Simulation summary

Calculations on CsRbCdBr4 (P21/m) with r2SCAN+rVV10 shifted to the HSE06 gap yield a RI at 589 nm (vibration direction 37° from a) of 1.76, a RI at 589 nm (along b) of 1.76 and a refractive index at 589 nm at 15° to the c axis of 1.78.
Calculations on La2Cu3Ga4Ge (P-4m2) with r²SCAN yield a nearest-neighbour bond length d(Cu–Ga) of 2.42 Å, a nearest-neighbour bond length d(Ga–Ge) of 2.57 Å and a nearest-neighbour bond length d(La–Ga) of 3.23 Å.
With r2SCAN+rVV10, we obtain for C10H10Cu3N4O12 (P21/c) a rigidity modulus of 18.9 GPa, an E of 48.6 GPa, a Poisson's ratio σ of 0.28, a mass density of 2.67 g cm⁻³, a hydrostatic bulk modulus of 22.6 GPa and an elastic anisotropy (universal index) of 7.9.
With PBE0, we obtain for V(Si)–C(Si) in β-silicon nitride (remark: the host may rearrange around C_Si–v_Si(-1); C_Si–v_Si can rearrange into a lower defect; v_Si can rearrange into a lower defect) an association energy (energy released on pairing) for C(Si)^{×} + V(Si)′ -> (C(Si)–V(Si))′ of 2.00 eV.
With r²SCAN, we obtain for LaSi3N5 (P212121) a m_h* (∥ b) of 2.1 mₑ, a c-axis hole mass m_h,c of 2.1 mₑ and a hole eff. mass (a direction) of 10 mₑ.
Calculations on CSi9 (Imm2) with r²SCAN yield a calculated bandgap of 0.00 eV.
Calculations on CdZn3Se3Te (Cm) (-3% uniaxial strain along [001]) with MACE-MPA-0 (machine-learned potential) yield a frequency of the lowest Γ-point optical mode (negative values denote imaginary frequencies) of 29.94 cm^-1.
Calculations on LaScAl2 (P4/mmm) with BEEF-vdW yield a frequency of the lowest Γ-point optical mode (negative values denote imaginary frequencies) of 130.5 cm^-1.
With r2SCAN+rVV10 with HSE06 band edges, we obtain for the rhombohedral YOF(01-12)/tetragonal SrZnF4(112) interface a valence band offset E_v(film) − E_v(substrate) of 2.43 eV and a conduction band offset E_c(film) − E_c(substrate) of 1.43 eV.
With r2SCAN+rVV10, we obtain for MoO3-II (P21/m) (-1.5% uniaxial strain along [100]) a calculated bandgap of 1.95 eV. In the lab, unstrained MoO3 (orthorhombic layered, Pnma) shows a band gap of 3.0 eV.
With a dielectric-dependent hybrid + spin-orbit coupling, we obtain for the BaSnO3/SrHf0.75Sn0.25O3 interface, pseudomorphic on Ba0.5Pb0.5SnO3(001) a valence band offset E_v(first layer) − E_v(second layer) of 0.0404 eV, a calculated band gap of the first layer of 3.18 eV and a calculated band gap of the second layer of 6.57 eV.
Calculations on C28H16N2 (C2/c) (at 6 gigapascals) with vdW-DF2 (remark: doubtful: the cell isn't fully relaxed) yield a mean atomic volume of 8.5 Å³/atom. Experiment gives C28H16N2 (C2/c) at ambient pressure a volume of 10.38 Å³/atom (190 K, diffraction).
With HSE, we obtain for Ti4Al3 (P6/mmm) (+3% shear, axes [1-100] and [0001]) a frequency of the lowest Γ-point optical mode (negative values denote imaginary frequencies) of 152.3 cm^-1.
With r²SCAN, we obtain for Nd2MoO4(SeO3)2 (P-1) a stiffness matrix element C11 of 132 GPa, a stiffness matrix element C12 of 48.2 GPa, a stiffness matrix element C13 of 58.3 GPa, a stiffness matrix element C22 of 114 GPa, a stiffness matrix element C23 of 49.1 GPa and a stiffness matrix element C33 of 104 GPa.
With r²SCAN, we obtain for V2Mn3Ga3 (Immm) a volume-specific absorption cross-section σ_abs/V of a small sphere in H₂O (400–700 nm) of 10 μm²/μm³ and a volume-specific absorption cross-section σ_abs/V of a small sphere in H₂O (700–1350 nm) of 3.8 μm²/μm³.
With GGA-PBEsol, we obtain for neutral Sn(i) in Mg3Ga2SnO8 (Cm) (28-atom cell, chemical potentials of the pure elements) a ΔE_f of 6.56 eV.
With rev-vdW-DF2, we obtain for In6TeSe2S3 (P3m1) ([11-20] axis strained uniaxially by -2%) a mean atomic volume of 28.9 Å³/atom.
With r²SCAN, we obtain for Ba3SnNb2O9 (P-3m1) an E_above_hull of 123 meV per atom, a crystal binding energy relative to isolated atoms of 6.04 eV atom⁻¹, a mass density of 6.16 g cm⁻³ and a DFT+SOC formation energy of -2.854 eV atom⁻¹.
Calculations on a (110)-oriented RhPtNiGa surface (F-43m) (8.4 Å thick film) with r²SCAN (remark: doubtful) yield a workfunction of 4.83 eV.
Calculations on a-Ge0.36Sb0.34Te0.3 with r2SCAN with HSE06's shift (remark: a learned potential made the glass) yield a n at 1550 nm of 5.350.
With r2SCAN with HSE06 band edges, we obtain for Al(i) in 4H-aluminum nitride (remark: further charges may be stable) an E(+3/+1) - E_VBM of 4.08 eV and an E_CBM - E(+3/+1) of 1.23 eV.
With r²SCAN, we obtain for Ca2CuP (Amm2) a ⟨q_Bader⟩(Ca) of 1.35 e, a ⟨q_Bader⟩(Cu) of -0.99 e and a ⟨q_Bader⟩(P) of -1.71 e.
Calculations on La2Pd2SnP (P-6m2) with r²SCAN yield a volume-specific absorption cross-section σ_abs/V of a small sphere in H₂O (400–700 nm) of 16 μm²/μm³ and a volume-specific absorption cross-section σ_abs/V of a small sphere in H₂O (700–1350 nm) of 7.4 μm²/μm³.
With r²SCAN, we obtain for YFe6Al6 (Immm) a rigidity modulus of 87.5 GPa, an E of 211 GPa, a Poisson's ratio σ of 0.20, a mass density of 5.27 g cm⁻³, a hydrostatic bulk modulus of 118 GPa and an elastic anisotropy (universal index) of 0.60.